SCAN predicts that rhombohedral MgScSe2 [R-3m] has an atomic volume of 20.4 A^3/atom.
r²SCAN predicts that BaZr(IO3)6 [P-1] has an atomic volume of 16.9 A^3/atom. When BaZr(IO3)6 (P-1) is measured, the volume is 16.63 Å³/atom (298 K, diffraction).
vdW-DF3-opt2 gives orthorhombic Ba2O4Sn [Pbam] an atomic volume of 16.8 A^3/atom. As measured, Ba2O4Sn (I4/mmm) has a volume of 16.17 Å³/atom (diffraction).
r²SCAN gives orthorhombic Ga3N2Sc7 [Cmmm] an atomic volume of 17.2 A^3/atom.